Computed values

ZnInGaTe4 [I-4] by r²SCAN+rVV10 -> bulk modulus 34 GPa
Bi4 Se7 Si1 [P-3m1] by r²SCAN+D4 -> bulk modulus 36 GPa
Cu1 Ge2 Nd2 O8 [Cm] by r²SCAN -> bulk modulus 103 GPa
Al1 La4 Sb1 Se2 [P2/m] by GGA-PBEsol -> bulk modulus 61 GPa
Ga1 Hf2 In4 [P4/mbm] by r²SCAN -> bulk modulus 86 GPa
Mo2 Pd3 Pt4 [C2/m] by r²SCAN -> bulk modulus 261 GPa
Mn2 Nb1 S6 [C2/m] by r²SCAN+rVV10 -> bulk modulus 40 GPa
B2 ScPt [Pm-3m] by GGA-PBEsol -> bulk modulus 153 GPa
ZnMnTeO6 [P-31c] by r²SCAN+U -> bulk modulus 151 GPa
Bi2Te3 [C2/m] by r²SCAN+rVV10 -> bulk modulus 24 GPa; vs experiment: Bi2Te3 (R-3m): bulk modulus 37.4 GPa (at room temperature)
N1 Pt1 Ti3 [Pm-3m] by r²SCAN -> bulk modulus 217 GPa
InAlO3 [Pnma] by r²SCAN -> bulk modulus 164 GPa